Laboratory data

BaTiCu4P4O17 (P4212, from the magnetic susceptibility, on a single crystal) | measured | Néel temperature 9.5 K
CaFeO3 (P21/c) | measured | Néel temperature 115 K
Sr2Cu3(ClO2)2 (I4/mmm, for the copper sublattice that orders first) | measured | Néel temperature 386 K
UMnO4 (Imma, of the Mn moments, for Mn) | measured | Néel temperature 12 K
Eu2IrMgO6 (P21/c, roughly, of the Ir moments, by magnetic susceptibility, on a polycrystal, for Ir) | measured | Néel temperature 10.4 K
GdFe3(BO3)4 (P3121, of the Fe moments, by specific heat and spectroscopy, on a single crystal, for Fe) | measured | Néel temperature 37 K
GeNiU (Pnma, of the U moments, into an incommensurate order that lasts down to 41.5 K, by muon spin rotation, on a polycrystal, for U) | measured | Néel temperature 51 K